When unstrained CaGeO3 (Pnma) is measured, the volume is 10.32 Å³/atom (diffraction). Within SevenNet-l3i5 (machine-learned potential), CaGeO$_{3}$ perovskite (Pnma, #62) (uniaxial [001] strain of +0.5%) is found to have a volume of 10.8 Å³ per atom.
Measurements on NaLa2OsO6 (P21/c) find a volume of 13.38 Å³/atom (294 K, diffraction). Within r²SCAN, double perovskite NaLa$_{2}$OsO$_{6}$ is found to have a volume of 13.4 Å³ per atom.
Within r²SCAN, CaCu$_{2}$(P$_{2}$O$_{7}$)$_{2}$ (P$\bar{1}$, #2) is found to have a volume of 12.6 Å³ per atom.
Within GGA-PBEsol, Cs$_{2}$MoOF$_{5}$ (I4mm, #107) (remark: doubtful: two programs disagree under PBEsol) is found to have a volume of 20.8 Å³ per atom.
Ti$_{4}$InC$_{2}$ (Cmcm, #63) was studied in r²SCAN, where its volume equals 13.9 Å³ per atom.
Within r2SCAN+D4, HgSbSe (R$\bar{3}$m, #166) is found to have a volume of 30.0 Å³ per atom.
When CaPd5 (P6/mmm) is measured, the volume is 16.15 Å³/atom (diffraction). Within r²SCAN, CaPd5 (P6/mmm) is found to have a volume of 17.9 Å³ per atom.
Pt(NO$_{3}$)$_{2}$ (P2$_{1}$/c, #14) was studied in r2SCAN+rVV10, where its volume equals 11.9 Å³ per atom.